Laboratory data

compound, source, unit cell volume
"H10WC4Cl4O2 (Cc, Z = 4, 100 K, diffraction)", measured, "1072 Å³, or 12.77 Å³ per atom"
"KTaO3 (Pm-3m, 5 atoms per cell, single crystal)", measured, "63.47 Å³, or 12.69 Å³ per atom"
"PbSe (rock salt, Fm-3m, Z = 4, 298 K)", measured, "231.5 Å³, or 28.93 Å³ per atom"
"SnS2 (berndtite C6, P-3m1, 3 atoms per cell)", measured, "67.3 Å³, or 22.43 Å³ per atom"
"Pb5S2I6 (C2/m, Z = 2, diffraction)", measured, "916.7 Å³, or 35.26 Å³ per atom"
"C3H8O5N2Cl (P21/c, 76 atoms per cell, 293 K, diffraction)", measured, "713.1 Å³, or 9.38 Å³ per atom"
"Co2HfGa (Fm-3m, 16 atoms per cell, 298 K)", measured, "219.5 Å³, or 13.72 Å³ per atom"
"Ni(HO)2 (P-3m1, Z = 1, powder, X-ray diffraction)", measured, "38.66 Å³, or 7.73 Å³ per atom"